Computed values

We ran PBEsol on AgAl2Ti [P4/mmm] and found that its (ρλ)_avg over directions is 12.74 10⁻¹⁶ Ω m², its product of resistivity and electron mean free path in the ab plane is 13.28 10⁻¹⁶ Ω m², its c-axis resistivity–mean free path product is 11.78 10⁻¹⁶ Ω m², its Poisson's ratio from the Hill-averaged bulk and shear moduli is 0.313, its longitudinal acoustic velocity (polycrystalline average) is 5.796 km s⁻¹ and its speed of sound (shear waves, polycrystal) is 3.024 km s⁻¹.
We ran r²SCAN on EuIr2P [R-3m] and found that its V/N is 17 A^3/atom.
We ran a learned potential, quasi-harmonic to first order, on a structure that the potential relaxed and DFT didn't on AlO8Pt2Ta [Immm] and found that its mean linear thermal expansivity at room temperature calculated with a machine-learned force field (MLFF) is 2.7 ppm/°C, its mean linear thermal expansion coefficient from 300 to 1000 K predicted by a machine-learning potential is 4.1 ppm/°C, its thermodynamic Grüneisen parameter at room temperature computed with a machine-learned interatomic potential is 0.75, its thermal pressure coefficient αK_T at room temperature (MLIP) is 2.04 MPa/K, its linear thermal expansion coefficient along the a axis at room temperature from a machine-learning potential is 1.8 ppm/°C and its MLIP-predicted axial thermal expansion coefficient α_b at room temperature is 2.5 ppm/°C.
When BCl2Zr2 [P-3m1] is calculated with r²SCAN+rVV10, the V/N is 19 A^3/atom.
We ran PBE on CaCdMo2O8 [I-4] (+1% biaxial strain in the (100) plane) and found that its theoretical energy gap is 2.6 eV.
We ran r²SCAN on BNi2 [Fm-3m] and found that its bulk resistivity at room temperature is 6 μΩ·cm. As measured, BNi2 (I4/mcm) has a resistivity of 14 μΩ cm (298 K).
When H6LaNaOs [F-43m] is calculated with HSE06, the theoretical energy gap is 3.7 eV.
We ran r²SCAN on BaNiGe [Pnma] and found that its D_calc is 5.90 g/cm^3, its energy relative to competing phases is -40 meV atom⁻¹, its E_coh is 4.07 eV atom⁻¹ and its total DOS at the Fermi energy is 0.65 per eV per atom.
When B4HfMn [Pbam] (double counting: fixed, kelvin: 600) is calculated with PBEsol+DMFT at 600 K with a fixed double counting, the proportion of states on the magnetic ions at the poorer edge of the DMFT band gap, defined as 0 if the gap is absent or set by a broad band is 0.0 %.
We ran r²SCAN+rVV10 on AlCMoTi [P-3m1] (biaxially strained by +3% in the (0001) plane) and found that its V/N is 14 A^3/atom.
When PRuSe [P2_1/c] is calculated with r²SCAN+rVV10, the formation enthalpy is -0.6 eV atom⁻¹.
We ran HSE06 on Ag3Rb3Sb6Sn14 [Pm-3] and found that its theoretical smallest direct band-gap energy E_g,dir is 0.18 eV.
When B2BaS4 [Cccm] (temperature: 300) is calculated with Boltzmann equation in PET-MAD, on a structure that the potential relaxed and DFT didn't, the mean lattice thermal conductivity κ_L at room temperature (BTE, machine learning potential) is 7.20 W m⁻¹ K⁻¹, the largest principal value of the lattice thermal conductivity tensor at room temperature (machine learning interatomic potential, phonon BTE) is 15.91 W m⁻¹ K⁻¹, the LTC in the most thermally resistive direction at room temperature from the phonon Boltzmann equation with MLIP force constants is 2.78 W m⁻¹ K⁻¹, the κ_L,max/κ_L,min at room temperature (MLIP, BTE) is 5.72, the average isotopically pure lattice thermal conductivity at room temperature (BTE, machine-learning potential) is 7.46 W m⁻¹ K⁻¹ and the mean ratio of phonon linewidth to phonon frequency at room temperature from the Boltzmann equation with MLIP force constants is 1.6 %.
When rock-salt CsBr [Fm-3m] is calculated with PBE, the G_VRH is 5.14 GPa, the Hill-averaged Young's modulus is 13.24 GPa, the single-crystal elastic constant C11 is 23.44 GPa, the single-crystal elastic constant C12 is 3.89 GPa and the single-crystal elastic constant C44 is 3.24 GPa. Experimentally, CsBr (Pm-3m) has a Young's modulus of 22 GPa. Experimentally, CsBr (cubic, Pm-3m) has a shear modulus of 8.8 GPa (polycrystal, 293 K).
We ran WC on ZrTaCu2 [P-6m2] and found that its DOS within ~0.2 eV of E_F is 0.627 states/eV per atom.
We ran PBE on ordered In0.5Al0.5F2 [P3_221] and found that its D_calc is 2.45 g/cm^3, its energy relative to competing phases is 48 meV atom⁻¹ and its E_coh is 4.59 eV atom⁻¹.
We ran r²SCAN on AlInO3 [R32] (under biaxial strain of +1% in the (0001) plane, other dimensions fixed) (remark: doubtful) and found that its hole eff. mass (directional harmonic avg.) is 1.769 m_e.
We ran a learned potential, quasi-harmonic to first order, on a structure that the potential relaxed and DFT didn't on Na2Pb4TbTl [P4/mmm] and found that its mean linear thermal expansivity at room temperature calculated with a machine-learned force field (MLFF) is 23.4 ppm/°C, its thermodynamic Grüneisen parameter at room temperature computed with a machine-learned interatomic potential is 1.82, its thermal pressure coefficient αK_T at room temperature (MLIP) is 2.75 MPa/K, its linear thermal expansion coefficient along the a axis at room temperature from a machine-learning potential is 21.9 ppm/°C, its MLIP-predicted axial thermal expansion coefficient α_b at room temperature is 21.9 ppm/°C and its thermal expansion coefficient along the c axis at room temperature from a machine-learned potential is 26.4 ppm/°C.
When K4ZnP2 [R-3m] is calculated with r²SCAN, the V/N is 34 A^3/atom. Measurements on it find a volume of 34.53 Å³/atom (diffraction).
When EuCuSeF [P4/nmm] is calculated with r²SCAN, the D_calc is 7.35 g/cm^3 and the E_coh is 4.57 eV atom⁻¹.
When Co2O4Si [Fd-3m] is calculated with PBE, the a-axis length is 8.157 Å. Measurements on Co2O4Si (Fd-3m) find a = 8.14 Å (γ (spinel), single crystal, X-ray diffraction).
When NNdO2Ti [P2_12_12_1] is calculated with r²SCAN (remark: 4f moments left out), the net magnetic moment μ is 0.0 μB/atom.
We ran r²SCAN on HLi2 [R-3m] and found that its formation enthalpy is -0.3 eV atom⁻¹.
When Hg2Rb [Imma] is calculated with r²SCAN, for the best-conducting or the mean polarisation, the lowest plasmon energy (best-conducting or mean polarization) is 1.91 eV.
When F7Fe2Rb [P4/mmm] is calculated with r²SCAN+U, the theoretical smallest direct band-gap energy E_g,dir is 3.72 eV.
When SeZn (ε_[001] = +2%, uniaxial) is calculated with WC, the V/N is 22 A^3/atom. In the lab, unstrained SeZn (F-43m) shows a volume of 22.76 Å³/atom (diffraction).
When BeO4Rh2 [Fd-3m] is calculated with r²SCAN, the formation enthalpy is -1.4 eV atom⁻¹.
We ran PBEsol on AuCu3-type LaTl3 and found that its V/N is 27 A^3/atom.
We ran r²SCAN on BeLi2O8P2Sr [P-1] (spin-restricted) and found that its formation enthalpy is -2.8 eV atom⁻¹.
We ran optB88-vdW on ordered In0.5Al0.5P [P-4m2] (same cell size and shape as GaAlP2) and found that its hole eff. mass (directional harmonic avg.) is 0.282 m_e.
We ran PBE on OsCu3Al4 [Im-3m] and found that its net magnetic moment μ is 0.0 μB/atom.
When F6HgPd [R-3] is calculated with HSE06, the theoretical smallest direct band-gap energy E_g,dir is 3.70 eV.